Calculated properties

crystal & symmetry & method & result & experiment \\
\hline
chalcopyrite-type BeSiP$_2$ & - & r²SCAN & mean linear thermal expansion at 300 K in the full quasi-harmonic approximation by r2SCAN 4.5 10⁻⁶/K; share of the positive part of the expansion at 300 K that modes with a negative Grüneisen parameter cancel, by r2SCAN 4 %; lowest thermal expansion in any direction at 300 K by r2SCAN 4.0 10⁻⁶/K; highest thermal expansion in any direction at 300 K by r2SCAN 4.7 10⁻⁶/K & - \\
CaY2Al6 & I41/amd & r²SCAN & mean linear thermal expansion at 300 K in the full quasi-harmonic approximation by r2SCAN 12.9 10⁻⁶/K; share of the positive part of the expansion at 300 K that modes with a negative Grüneisen parameter cancel, by r2SCAN 0.00 % & - \\
Y3GaO6 & Cmc21 & r²SCAN & mean linear thermal expansion at 300 K in the full quasi-harmonic approximation by r2SCAN 8.9 10⁻⁶/K; share of the positive part of the expansion at 300 K that modes with a negative Grüneisen parameter cancel, by r2SCAN 0.00 % & linear thermal expansion coefficient 10.7 10⁻⁶/K (polycrystal, 69.98% dense, 295 to 1273 K, dilatometry) \\